With PET-OMAD, anharmonic (SCPH), at 300 K (on a structure that the potential relaxed and DFT didn't), we obtain for cubic Br3CsSn (temperature: 300) a MLIP-based SCPH volume V at T = 300 K of 39.20 Å^3/atom.
Calculations on Eu2GaO4 (space group I4/mmm) with r2SCAN+rVV10 yield a ρ_calc of 8.24 g/cm³, an E_hull (compound itself excluded from the hull) of -62 meV atom⁻¹, a cohesive energy per atom of 5.70 eV per atom and an electronic density of states at the Fermi level N(EF) of 1.10 per eV per atom.
With r2SCAN+rVV10, we obtain for BaSb8Zn (space group P4/nmm) a solar-weighted absorptance of a planar surface of 17 %, a plasmonic quality factor −ε1/ε2 at 633 nm of 2.13, an optical reflectivity at a wavelength of 633 nm of 88 %, a luminous transmittance in daylight (10 nm film) of 25 %, a reflectance difference between polarizations at 633 nm of 2 points and a median-to-maximum ratio of the plasma frequencies along the three principal axes of 1.
With DFT-HSE06, we obtain for AlO6ScY2 (space group P4/mmm) a computed band gap Eg of 3.90 eV.
Calculations on ordered ScTa0.5Nb0.5O4 (space group P2) (uniaxial [100] strain of +2.4%) with TPSS (remark: doubtful) yield a harmonic mean of the directional hole effective masses of 2.485 mₑ.
With DFT-r2SCAN, we obtain for LiAlH4 (space group P21/c) a V/N of 8.4 Å^3/atom.
Calculations on IrRu (space group P4/mmm) (in the NbIr lattice) with DFT-PBEsol yield an in-plane ρ0 × λ (⊥ c) of 3.952 10⁻¹⁶ Ω m², a ρλ figure of merit for c-axis transport of 4.723 10⁻¹⁶ Ω m², a ν (Hill average) of 0.161, a vL (polycrystal) of 4.991 km/s, a speed of sound (shear waves, polycrystal) of 3.174 km/s and a Debye temperature from elastic constants of 416.1 K.
Calculations on IrMg3 (space group P6_3/mmc) with DFT-r2SCAN yield a lattice parameter along the a axis of 4.544 Å, a lattice parameter c of 8.204 Å, a ρ_calc of 6.003 g/cm³ and a mean nearest-neighbour distance of 2.657 Å. Experiment gives it a = 4.549, c = 8.229 Å (diffraction).
Calculations on NbRu3Al2 (space group P-3m1) with DFT-r2SCAN yield a softest optical mode frequency at q = 0 (negative if unstable) of 176.6 cm^-1.
With DFT-PBE, we obtain for a free-standing 2D crystal of ordered GeTe0.75Se0.25 an E_vac − E_CBM of 3.39 eV.
Calculations on Cu2GaO4Sc (space group P-3m1) with DFT-r2SCAN yield a softest optical mode frequency at q = 0 (negative if unstable) of 52.46 cm^-1.
With DFT-PBEsol, we obtain for antifluorite ORb2 a computed band gap Eg of 1.49 eV.
With DFT-HSE06, we obtain for Al2Cl2O5Pb3 (space group I2_13) a computed band gap Eg of 3.81 eV.
Calculations on CsP (space group P212121) with r2SCAN+rVV10 yield a bulk modulus B of 18 GPa.
With DFT-r2SCAN, we obtain for cubic CTa an electron-phonon coupling parameter of 0.994 and an electron MFP at 300 K of 3.567 nm. Experiment gives CTa (Fm-3m) an electron–phonon coupling constant of 0.65 (rock salt, powder, by McMillan's formula, specific heat and Tc with McMillan formula).
Calculations on MoN3Ti2 (space group I4/mmm) with DFT-PBEsol yield a softest optical mode frequency at q = 0 (negative if unstable) of 99.83 cm^-1.
Calculations on NiMo2O6 (space group P42/mnm) with r2SCAN+U yield a magnetization M of 0.00 μ_B/atom.
With PET-OMat-S+D3(BJ) (machine-learned potential), we obtain for a free-standing 2D crystal of HfSSe (space group P-3m1) (number of layers: 3) a cleaving energy of 0.43 J m⁻².
With r2SCAN+rVV10, we obtain for Au2BiP2 (space group C2/m) a ρ_calc of 10.05 g/cm³ and a cohesive energy per atom of 3.54 eV per atom.
Calculations on B2 CuPd (space group Pm-3m) with DFT-PBEsol yield a formation enthalpy of -0.10 eV per atom. Experiment gives CuPd (Pm-3m) a formation enthalpy of -25.3 kJ/mol.
With DFT-PBE, we obtain for CsCl-type GaIr (space group Pm-3m) a formation enthalpy of -0.36 eV per atom. In the lab, it shows a formation enthalpy of -86.6 kJ/mol (298 K, direct synthesis calorimetry).
With RPBE+D3, we obtain for B3 BeTe a me* of 0.29 mₑ.
Calculations on FeKSe2 (space group I-42d) with r2SCAN+rVV10 yield a ρ_calc of 3.76 g/cm³, an E_hull (compound itself excluded from the hull) of 79 meV atom⁻¹ and a cohesive energy per atom of 3.64 eV per atom.
Calculations on a free-standing 2D crystal of ordered W0.5Mo0.5O3 (space group Pmn2_1) (number of layers: 2) with rev-vdW-DF2 yield a cleaving energy of 0.30 J m⁻².